{"formula": "tetragonal ZnTa4B", "sg": "P4/mcc", "xc": "r2SCAN", "permittivity at 633 nm (ε1)": 4.8, "permittivity at 633 nm (ε2)": 24}
{"formula": "La4AuGa3", "sg": "Pmm2", "xc": "r2SCAN", "states at the Fermi level per eV per atom of its element (La 5d)": 0.89, "states at the Fermi level per eV per atom of its element (La 4f)": 0.096, "states at the Fermi level per eV per atom of its element (Au 5d)": 0.089, "states at the Fermi level per eV per atom of its element (Ga 4s)": 0.019, "states at the Fermi level per eV per atom of its element (Ga 4p)": 0.57}
{"formula": "orthorhombic Mo3V2TiB4", "sg": "Amm2", "xc": "r2SCAN", "volume [Å³ per atom]": 10.8}
{"formula": "HgAlCl5", "sg": "P-1", "xc": "r²SCAN+rVV10", "electrons per atom (filled shells, Hg 5d)": 9.9, "band centre from the valence band top (filled shells, Hg 5d) [eV]": -5.19, "electrons per atom (filled shells, Al 3p)": 1.4, "electrons per atom (filled shells, Cl 3p)": 5.5, "band centre from the valence band top (filled shells, Cl 3p) [eV]": -1.57}
{"formula": "cubic CuMoZr2", "sg": "Fm-3m", "xc": "HSE06", "remark": "without LO-TO splitting", "highest zone-center phonon frequency [cm⁻¹]": 195}
{"formula": "tetragonal Sr10Si6F", "sg": "I-42m", "xc": "r2SCAN", "remark": "metallic, and in good metals electrons carry most of the heat", "bulk over shear modulus": 1.39, "longitudinal sound speed [km/s]": 4.49, "transverse sound speed [km/s]": 2.72, "mean sound speed [km/s]": 3.01, "Debye temperature [K]": 288, "minimum lattice thermal conductivity [W/(m K)]": 0.57}
{"formula": "Ca2Cu3AgAs4", "sg": "P-4m2", "xc": "r2SCAN", "nearest neighbours (Cu–As) [Å]": 2.35, "nearest neighbours (Ag–As) [Å]": 2.61, "nearest neighbours (Ca–As) [Å]": 3.15}
{"formula": "orthorhombic VBeK2Se4", "sg": "Fddd", "xc": "r²SCAN with spin–orbit coupling", "spin magnetisation [T]": 0.05}
{"formula": "orthorhombic VHfBiO6", "sg": "P21212", "xc": "r2SCAN", "volume [Å³ per atom]": 12.8}
{"formula": "rhombohedral ZnAu2IrSc4", "sg": "R-3m", "xc": "r2SCAN", "volume [Å³ per atom]": 18.5}
{"formula": "La3RhO6", "sg": "R-3", "case": "holes", "xc": "HSE06 with spin–orbit coupling", "remark": "The holes are so heavy that they may hop rather than move in bands, which the calculation assumes", "Seebeck coefficient at 600 K (doping 1e+18 per cm³) [μV/K]": 771, "Seebeck coefficient at 600 K (doping 1e+19 per cm³) [μV/K]": 573, "Seebeck coefficient at 600 K (doping 1e+20 per cm³) [μV/K]": 374, "Seebeck coefficient at 600 K (doping 1e+21 per cm³) [μV/K]": 173}
{"formula": "rhombohedral Pb2SrBr6", "sg": "R-3m", "xc": "HSE06", "remark": "doubtful: it includes the strain energy of another functional's geometry", "formation energy [eV per atom]": -1.47}
{"formula": "tetragonal AlVHf2", "sg": "P4/mmm", "xc": "r2SCAN", "volume [Å³ per atom]": 18.6}
{"formula": "hexagonal CuHo3GeS7", "sg": "P63", "xc": "r2SCAN", "remark": "4f moments left out", "net magnetic moment [μB per atom]": 0.00}
{"formula": "orthorhombic divanadium pentoxide", "sg": "Pnma", "xc": "HSE06+D3", "formation energy [eV per atom]": -2.24, "measured": "V2O5 (Pmmn): formation enthalpy -1551 kJ/mol (powder, 298 K, standard enthalpy quoted from the CRC Handbook)"}
{"formula": "cubic GaSc3O", "sg": "Pm-3m", "xc": "r2SCAN", "vibrational free energy (50 K) [meV/atom]": 45, "vibrational free energy (100 K) [meV/atom]": 42, "vibrational free energy (200 K) [meV/atom]": 29, "vibrational free energy (298 K) [meV/atom]": 6, "vibrational free energy (600 K) [meV/atom]": -104, "vibrational free energy (1000 K) [meV/atom]": -309}
{"formula": "rhombohedral RhKTe2", "sg": "R-3m", "xc": "r²SCAN+rVV10", "volume [Å³ per atom]": 27.6}
{"formula": "monoclinic Ga2Cu2Te3Se", "sg": "C2", "xc": "HSE06 with spin–orbit coupling", "undoped conductivity over relaxation time (600 K) [×10¹⁸ per Ω m s]": 2.9e-05, "undoped conductivity over relaxation time (900 K) [×10¹⁸ per Ω m s]": 0.0028}
{"formula": "tetragonal MnOCl3", "sg": "P42/mnm", "xc": "r²SCAN+U+rVV10", "nearest neighbours (Mn–O) [Å]": 1.81, "nearest neighbours (Mn–Cl) [Å]": 2.19}
{"formula": "monoclinic PoCl", "sg": "C2/m", "case": "+2.25% biaxial strain in the (001) plane, other dimensions held", "xc": "HSE06+D3(BJ)", "calculated band gap [eV]": 0.98}
{"formula": "tetragonal In2Cu2PdIrTi2", "sg": "P-4m2", "xc": "r2SCAN", "interband ε2 (3 eV)": 16, "interband ε2 (5 eV)": 9.3}
{"formula": "tetragonal Pd5Ti3", "sg": "P4/mmm", "xc": "r2SCAN", "states at the Fermi level [per eV per atom]": 0.57}
{"formula": "monoclinic VTaO4", "sg": "P2/c", "xc": "r²SCAN+U and HSE06", "electronic permittivity": 4.98, "ionic permittivity": 16.9, "refractive index": 2.23, "birefringence": 0.062, "reflectance below the gap": 0.145, "electronic polarisability [Å³ per formula unit]": 8.94}
{"formula": "monolayer titanium trisulfide on an aluminum(110) electrode", "xc": "r²SCAN+rVV10", "remark": "the sheet didn't stay whole", "unrelaxed work of separation [J/m²]": 1.82, "spacing [Å]": 2.17, "work function of the contact [eV]": 4.13, "change of vacuum level on adding the sheet [eV]": 0.842}